According to r2SCAN+rVV10, α′-Ga2S3 in Cc has a heat of formation of -0.82 eV/atom. Experiment gives it a formation enthalpy of -516.3 kJ/mol (298 K).

At the DFT-r2SCAN level, rhombohedral LiLuS2 in R-3m shows an electronic dielectric permittivity ε_el (r2SCAN meta-GGA) of 5.41.

At the DFT-HSE06 level, rhombohedral YGa3S6 in R3 shows a computed lowest direct bandgap of 3.40 eV.

According to r2SCAN+D4, demicheleite-(Cl) (BiSCl) in Pnma has a computed lowest direct bandgap of 2.28 eV. In experiments on it, the band gap is 1.89 eV (experimental value quoted from Springer Materials).

According to DFT-r2SCAN, B1 TaC (pressure: 4 GPa) has an atomic volume of 11.0 Å3/atom. As measured, TaC (Fm-3m) at ambient pressure has a volume of 11.04 Å³/atom (diffraction).

According to DFT-PBEsol, cubic Na3AgBr4 in Pm-3m has a Voigt–Reuss–Hill shear modulus of 12.64 GPa, an isotropic Young's modulus in the Voigt–Reuss–Hill (VRH) scheme of 33.14 GPa, a maximum phonon frequency at Γ (simulation cell) of 170.7 cm-1, an alloy formation enthalpy from the Fm-3m parent compounds AgBr and NaBr of 6.018 meV per atom, a ν_H of 0.310 and a speed of sound (longitudinal, polycrystalline) of 3.326 km s⁻¹.

At the r2SCAN+rVV10 level, AcOCl in P4/nmm shows a static dielectric constant of 12.5.

According to DFT-r2SCAN, cubic Os2TiSi in Fm-3m has a density ρ of 14.02 g cm⁻³, an energy above the convex hull of competing phases of -73 meV per atom, a cohesive energy of the solid of 7.10 eV/atom and a DOS at E_F of 0.01 per eV per atom.

At the PBEsol+DMFT at 600 K with a fixed double counting, paramagnetic level, trigonal Co4H in P-3m1 (double counting: fixed, kelvin: 600) shows an E_g (DMFT, paramagnetic) of 0.0 eV, a DMFT quasiparticle mass enhancement m*/m_b of 2.0, a γ_DMFT per f.u. of 63.2 mJ/(mol K²), a DMFT long-time local moment along one axis in the paramagnetic state, maximum over sites of 0.8 μ_B and a largest DMFT instantaneous on-site magnetic moment (z component) of 1.62 μ_B.

At the PET-OMAD-S (machine-learned potential) level, ScAlN2 in R-3m shows a mean phonon thermal conductivity κ_ph at a temperature of 300 K of 23.94 W/mK, an in-plane (⊥ c) lattice thermal conductivity at 300 K of 24.20 W/mK, a phonon thermal conductivity along the c-axis at 300 K of 23.42 W/mK and a lattice thermal conductivity (κ_xx + κ_yy + κ_zz)/3 at 300 K with one isotope per element of 23.95 W/mK.

According to DFT-r2SCAN, MnNiSi in F-43m has a density ρ of 5.81 g cm⁻³, an energy above the convex hull of competing phases of 202 meV per atom, a cohesive energy of the solid of 4.51 eV/atom and a DOS at E_F of 0.44 per eV per atom.

According to r2SCAN+rVV10, KC8 in Fddd has a density ρ of 2.01 g cm⁻³, an energy above the convex hull of competing phases of -11 meV per atom, a cohesive energy of the solid of 7.00 eV/atom and a DOS at E_F of 0.20 per eV per atom.